DFT results

[r2SCAN meta-GGA] Pt3Cu2 (R-3m, no. 166): shear modulus = 77.5 GPa, Young's modulus = 209 GPa, Poisson ratio = 0.35, density = 16.9 g/cm³, hydrostatic bulk modulus = 227 GPa, universal anisotropy index = 0.93
[r2SCAN meta-GGA] Fe2IrPt8 (C2/m, no. 12): net magnetic moment = 0.84 μB/atom
[HSE06 hybrid DFT] K2Ag2PbF6 (C2/m, no. 12): theoretical band gap = 4.22 eV
[r2SCAN+rVV10] V4MoSe9S (R3m, no. 160): volume = 20.2 Å³/atom
[r2SCAN meta-GGA] ScNi6Ge6 (P6/mmm, no. 191): volume = 13.2 Å³/atom; vs measured: volume 13.41 Å³/atom (diffraction)
[r2SCAN shifted to the HSE06 gap+SOC] SrPb2US6 (R3, no. 146): refractive index at long wavelengths = 2.71, electronic permittivity = 7.35, refractive index at 589 nm = 3.17, birefringence at long wavelengths = 0.118, birefringence at 589 nm = 0.332, onset of direct absorption at 1 per μm = 1.90 eV
[r2SCAN with HSE06 band edges] Cu2MgSiS4 (I-42m, no. 121), Li substitutional on Mg (LiMg), defect formation energy minimized over growth conditions: formation energy with Fermi level in mid gap = -0.42 eV
[DFT (PBEsol)] Fe4NiGa2 (R-3m, no. 166), under biaxial strain of +1.5% in the (0001) plane, other dimensions fixed: density of states within about 0.2 eV of the Fermi level = 0.521 states/eV per atom, spin polarisation near the Fermi level = 3.24 %, largest spin moment on one atom = 2.211 μB, mean in-plane stress, positive in tension = 6.712 GPa
[r2SCAN+U] CsUNb2O8 (P-3m1): distance to the next valence band of its spin = 1.11 eV, distance to the valence top of the other spin = 1.13 eV
[r2SCAN+SOC] InGaAlSb3 (Imm2, no. 44), free carriers (electrons) (remark: The undoped crystal's own electrons and holes change the coefficient by 10 μV/K or more up to 10¹⁸ per cm³ at 900 K, and the second set's often at heavier doping and lower temperature too. Those values hang on the gap, and on giving electrons and holes the same relaxation time. r2SCAN usually makes a gap too narrow. HSE06 gives these bands a gap of 0.72 eV): Seebeck coefficient at 300 K (doping 1e+18 per cm³) = -149 μV/K, Seebeck coefficient at 300 K (doping 1e+19 per cm³) = -118 μV/K, Seebeck coefficient at 300 K (doping 1e+20 per cm³) = -96 μV/K
[r2SCAN meta-GGA] PdAuZn4 (C2/m, no. 12): states at the Fermi level = 0.36 per eV per atom
[r2SCAN+rVV10] Cs4LaI7 (C2/m, no. 12): field gradient Vzz (La) = 10.4 ×10²¹ V/m², field gradient's asymmetry (La) = 0.41, quadrupole coupling size (La) = 52.0 MHz, highest NQR line (La) = 11.0 MHz
[r2SCAN+rVV10] HgGa2TeS3 (P1): mean electron effective mass = 0.20 m_e
[r2SCAN meta-GGA] TaMoN2 (Pmm2, no. 25), Pmm2 atomic arrangement with 33% mixed pairs: formation energy = -0.86 eV/atom
[PBEsol+SOC] Sc4RhIr2 (R-3m, no. 166): phonon-limited resistivity at 300 K = 24.0 μΩ cm
[r2SCAN meta-GGA] MgZnSeS (P3m1, no. 156): lattice thermal conductivity in its best direction at 300 K by the Boltzmann equation in r2SCAN = 18.86 W/(m K)
[r2SCAN+rVV10] C20H14N2O2 (P21/c, no. 14): field gradient Vzz (O) = 14.2 ×10²¹ V/m², field gradient's asymmetry (O) = 0.75, quadrupole coupling size (O) = 8.79 MHz, highest NQR line (O) = 2.42 MHz, field gradient Vzz (N) = -8.95 ×10²¹ V/m², field gradient's asymmetry (N) = 0.16
[r2SCAN with HSE06 band edges] Bi2CuSbO6 (P21/c, no. 14), N substitutional on O (NO), at (0.36, 0.05, 0.23) on a 4e lattice site (remark: further charges may be stable): transition level above valence band (0/-1) = 0.71 eV, transition level below conduction band (0/-1) = 2.17 eV
[DFT (PBEsol)] ScBiO4 (P2/c): lowest optical phonon at the zone centre (negative if imaginary) = 111.4 cm⁻¹
[r2SCAN meta-GGA] xenon difluoride (I4/mmm, no. 139): theoretical smallest direct gap = 3.646 eV
[SCAN] beta-tellurium trioxide: onset of strong absorption (10 per μm) = 3.016 eV, reflectance at 589 nm = 16.28 %, refractive index at 589 nm = 2.353, extinction coefficient at 589 nm = 0.018, refractive index at 193 nm = 1.755, extinction coefficient at 193 nm = 0.575
[r2SCAN+U] MgCr3(SO4)3(SeO4)3 (P1, no. 1): bulk over shear modulus = 1.55, longitudinal sound speed = 5.56 km/s, transverse sound speed = 3.27 km/s, mean sound speed = 3.63 km/s, Debye temperature = 457 K, minimum lattice thermal conductivity = 1.2 W/(m K)
[r2SCAN meta-GGA] GdFeO3-type SRO: thermal pressure at 300 K (a) = 4.0 MPa/K, thermal pressure at 300 K (b) = 4.9 MPa/K, thermal pressure at 300 K (c) = 5.0 MPa/K
[r2SCAN meta-GGA] Ti5C3As2 (R-3m): interband ε2 (0.5 eV) = 57, interband ε2 (0.75 eV) = 32, interband ε2 (1 eV) = 27, interband ε2 (1.25 eV) = 25, interband ε2 (1.5 eV) = 24, interband ε2 (2 eV) = 18
[r2SCAN meta-GGA] Mn3AlC (Pm-3m, no. 221): highest phonon frequency = 719 cm-1, mean phonon frequency = 289 cm-1, Debye temperature of the mean phonon frequency = 555 K, widest phonon gap = 182 cm-1, zero point energy = 53.8 meV/atom, isochoric specific heat at 298 K = 0.508 J/(g K)
[r2SCAN+SOC] MgCdS2 (P3m1): valence spin splitting = 0.00 meV, conduction spin splitting = 0.00 meV
[r2SCAN meta-GGA] K2Cu(CO3)2 (Fdd2, no. 43): elastic constant (C44) = 9.7 GPa, elastic constant (C55) = 7.4 GPa, elastic constant (C66) = 27.9 GPa
[r2SCAN meta-GGA] Cs2P2SO5 (Imm2), +2% biaxial strain in the (001) plane, other dimensions held: mean distance to the nearest neighbour = 1.949 Å, shortest distance from S to its first shell of neighbours = 2.141 Å, longest distance from S to its first shell of neighbours = 2.141 Å
[r2SCAN meta-GGA] Ti2W7 (P-3m1): states at Fermi level with spin-orbit coupling = 0.71 per eV per atom, cohesive energy with spin-orbit coupling = 7.00 eV/atom
[PBEsol+U] GdIr (P63/mmc): volume = 22.8 Å³/atom
[r2SCAN+U] MgNiO2 (I41/amd): free path beyond which half of the heat is carried at 300 K by the Boltzmann equation in r2SCAN+U = 414.0 nm, share of the heat-carrying phonons' scattering that is by four-phonon collisions at 300 K by the Boltzmann equation in r2SCAN+U = 5.8 %
[r2SCAN shifted to the HSE06 gap] Rb2PbIn2O6 (C2/m, no. 12): refractive index at 589 nm (perpendicular to the ab plane) = 1.88, refractive index at 589 nm (along a) = 1.99, refractive index at 589 nm (along b) = 1.99